Q: What does DFT (r2SCAN) give for the Mg-La-Zn-In compound MgLaZn2In (space group F222) (atomic ordering with I-4m2 symmetry)?
A: The density of states N(E) averaged over approximately EF ± 0.4 eV is 0.514 states/eV per atom.

Task: estimate the DFT (r2SCAN) result for the titanium rhodium boride Ti2Rh6B (space group Fm-3m).
Answer: formation energy from the elements -0.73 eV/atom

Q: What does r2SCAN+rVV10 with HSE06 band edges give for rhombohedral Ca2AsI (0001) deposited on K2NiF4-type Ba2ZrS4 (101)?
A: The barrier height for holes going from Ca2AsI to Ba2ZrS4 is 1.29 eV and the barrier height for electrons going from Ba2ZrS4 to Ca2AsI is 2.03 eV.

Task: estimate the SevenNet-0 (machine-learned potential) result for the Mn-Co-Pd compound MnCo2Pd5 (space group Cmmm).
Answer: V/N 14.3 Å3/atom

Task: estimate the r2SCAN+rVV10 result for tetragonal HgCdTe2 (001) [zincblende (100)]/orthorhombic RuAs2 (101).
Answer: work of interfacial separation 0.90 J/m², shortest interatomic distance across the interface 2.64 angstrom and interface dipole potential step ΔV -0.35 eV

Task: estimate the WC result for the tantalum tin carbide Ta3SnC4 (space group Pm).
Answer: density of states N(E) averaged over approximately EF ± 0.2 eV 0.463 states/eV per atom

Task: estimate the DFT (r2SCAN) result for a (100) slab of strontium iron rhenium oxide Sr2FeReO6 (space group I4/m) (t_film = 5.5 Å).
Answer: valence band maximum below the vacuum level 3.95 eV

Task: estimate the DFT (PBEsol) result for Rb2TlPO4 (space group I-42m).
Answer: wavenumber of the lowest-lying optical phonon at the Brillouin zone centre (negative if imaginary) -47.84 cm⁻¹, mean clamped-ion dielectric constant 3.361, directionally averaged long-wavelength refractive index 1.833 and optical birefringence (extraordinary minus ordinary) 0.146

Q: What does r2SCAN+rVV10 shifted to the HSE06 gap give for the cesium thallium bromide Cs2TlBr3 (space group C2/m)?
A: The refractive index n (λ → ∞) is 1.78, the high-frequency dielectric constant is 3.17, the real part of the complex refractive index at 589 nm is 1.83, the long-wavelength birefringence is 0.007, the 589 nm birefringence is 0.008 and the Abbe coefficient is 24.

Task: estimate the DFT (r2SCAN) result for the Ti-Ni-Zn compound TiNi4Zn3 (space group Pmma).
Answer: V/N 11.9 Å3/atom

Task: estimate the DFT (r2SCAN) result for Ba2CoRhGa6 (space group R-3m).
Answer: magnetic moment per atom 0.00 μ_B/atom

Q: What does DFT (r2SCAN) give for orthorhombic LaInO3 (space group Pnma)?
A: The maximum polar LO phonon wavenumber is 609 cm⁻¹.

Q: What does DFT (r2SCAN) give for the thallium bismuth scandium oxide TlBi2ScO6 (space group R3)?
A: The formation energy from the elements is -1.76 eV/atom.

Task: estimate the r2SCAN+rVV10 result for the lithium fluoride LiF (space group I4/mmm) (remark: doubtful: two programs disagree under rVV10).
Answer: V/N 10.1 Å3/atom
Experiment gives LiF (Fm-3m) a volume of 8.17 Å³/atom (diffraction).

Task: estimate the hybrid DFT (HSE06) result for the zinc telluride ZnTe (space group R-3m).
Answer: calculated monolayer band gap 1.93 eV

Q: What does r2SCAN+SOC give for PtIn6Ge2O9 (space group Fm-3m)?
A: The r²SCAN energy gap with spin-orbit interaction is 1.93 eV.

Q: What does DFT (r2SCAN) give for a (100) slab of Gd-Al compound GdAl (space group Pbcm) (top layer Gd, then Al)?
A: The work function is 3.42 eV.

Q: What does DFT (r2SCAN) give for the Zr-Ta-V compound ZrTaV4 (space group F-43m)?
A: The volumetric mass density is 8.39 g/cm³.

Task: estimate the DFT (r2SCAN) result for the strontium copper aluminum silicide SrCu2AlSi (space group Imm2).
Answer: Re εr at 633 nm wavelength 2.8 and imaginary part of the dielectric function at 633 nm 13

Q: What does r2SCAN+rVV10 give for Li2AgSbSe4 (space group I-4)?
A: The Se-site Vzz is 45.2 ×10²¹ V/m² and the quadrupole asymmetry parameter for selenium is 0.21.

Q: What does HSE06+D3 give for AgCuMgSiTe4 (space group I-4)?
A: The calculated smallest valence-to-conduction band separation at the same k-point is 1.67 eV and the volumetric mass density is 5.44 g/cm³.

Q: What does hybrid DFT (HSE06) give for RhSbO4 (space group P21/c)?
A: The calculated bandgap energy is 2.47 eV.

Task: estimate the DFT (r2SCAN) result for the Ag-Zn-Al compound AgZn4Al7 (space group P-3m1).
Answer: intraband plasma frequency 8.40 eV, √⟨v_F²⟩ 11.4 ×10⁵ m/s, resistivity–mean free path product (ρλ) 8.69 ×10⁻¹⁶ Ω m², minimum unscreened plasma frequency 7.75 eV, max. plasma freq. 8.71 eV and ρ0λ along the best axis 8.06 ×10⁻¹⁶ Ω m²

Task: estimate the DFT (r2SCAN) result for the strontium ruthenium oxide Sr4Ru4O11 (space group Pm).
Answer: intraband plasma frequency 1.90 eV, √⟨v_F²⟩ 2.30 ×10⁵ m/s, resistivity–mean free path product (ρλ) 37.1 ×10⁻¹⁶ Ω m², minimum unscreened plasma frequency 1.73 eV, max. plasma freq. 2.04 eV and ρ0λ along the best axis 35.2 ×10⁻¹⁶ Ω m²